First-principles data

Li₂MgGa in F4̄3m by r²SCAN => E_f -0.3 eV/atom
olivine-type Mg₂SnS₄, under uniaxial strain of -1.2% in the [010] direction by LDA => calculated lowest direct bandgap 1.817 eV; vs measured: unstrained Mg2SnS4 (orthorhombic, Pnma): band gap 2.05 eV (approximate)
BaPdP in P2₁3 by r²SCAN => magnetic moment per atom 0.0 Bohr magnetons per atom
Li7SbSi2O10 in C2/m by r²SCAN => magnetic moment per atom 0.0 Bohr magnetons per atom
InGaS₂ in R3m, sheet, layer count 2 by PET-OMAD-S+D3(BJ) (machine-learned potential) => cleavage energy 0.5 J/m2
B31 MnP, double counting: fixed, kelvin: 600 by PBEsol+DMFT at 600 K with a fixed double counting => magnetic-ion share of the DMFT DOS at the gap edge where that share is smaller (0 if gapless or if a wide band sets the gap) 0.0 %
Rb3AuPb2Sn2 in Pmmn by r2SCAN+rVV10 => magnetic moment per atom 0.0 Bohr magnetons per atom
Li₂Mg₂HfO₅ in C2/m by r²SCAN => volumetric mass density 5.48 g/cc, cohesive energy per atom 5.67 eV/atom
NaF in Cmmm by r²SCAN => E_f -2.9 eV/atom; vs measured: NaF (NaCl type, Fm-3m): formation enthalpy -136 kcal/mol, or -2.949 eV/atom (298 K)
NaRh₂O₄H in P3̄m1 by PBEsol => calculated min. direct gap 1.38 eV
K₃Ac₂Te₄I in R3̄m by r2SCAN+rVV10 => E_f -1.7 eV/atom
Li₂ZnAl₂S₅ in C2 by r²SCAN => volumetric mass density 2.48 g/cc, decomposition energy ΔE_d (compound minus competing phases) 26 meV atom⁻¹, cohesive energy per atom 4.01 eV/atom
Th₃CoBe₂Al₃ in P6̄2m by r²SCAN => lowest principal value of ρ_e-ph at 300 K from the r2SCAN functional 66.47 μΩ·cm, resistivity anisotropy ρ_max/ρ_min (r2SCAN) 1.63, Ziman resistivity ρ_e-ph at T = 77 K (r²SCAN) 15.46 μΩ·cm, relative temperature coefficient of the electron-phonon resistivity, d(ln ρ)/dT, at 300 K 0.37 % per K, electron transport lifetime τ_tr at 300 K (Drude model, r2SCAN) 6.8 fs, r2SCAN plasma frequency 2.84 eV
Fe₂S in Cmcm by r2SCAN+rVV10 => volume 16 Å^3/atom
CdS in P63mc by PBEsol (remark: without LO-TO splitting) => top zone-centre optical mode 297 cm⁻¹; vs measured: CdS (F-43m): highest zone-centre phonon 246 cm⁻¹ (film, 4.1 nm, 100 K, in situ resonant Raman)
U3Fe3Sb4 in I-43d by r2SCAN+rVV10 => largest local moment 2.47 μB, spontaneous magnetization 0.00 T, absolute spin polarisation at the Fermi level 100 %
K2IrF6 in P-3m1 by PBE => volumetric mass density 4.44 g/cc, decomposition energy ΔE_d (compound minus competing phases) -76 meV atom⁻¹, cohesive energy per atom 3.97 eV/atom, DOS(E_F) 1.20 per eV per atom
β-PdH by r²SCAN => volume 9 Å^3/atom; vs measured: volume 8.12 Å³/atom (diffraction)
delafossite CuAlO2 in R-3m by PBE+U => volume 10 Å^3/atom; vs measured: volume 10.04 Å³/atom (diffraction)
Na2CuSb in F-43m by HSE06 => volume 21 Å^3/atom
tetragonal BiOI in P4/nmm by r2SCAN+D4 => static ε_r 63
LaYPd₂Si₆ in P4mm by r²SCAN => magnetic moment per atom 0.0 Bohr magnetons per atom
Cs₂Se₂ in P6̄2m by an optimally tuned hybrid (PBE-based) => tuned short-range Fock exchange fraction α 47.5 %, spread of the Wannier function used for tuning 4.43 Å²
LiLuS₂ in R3̄m by r²SCAN => high-frequency dielectric constant ε_∞ (r2SCAN) 5.41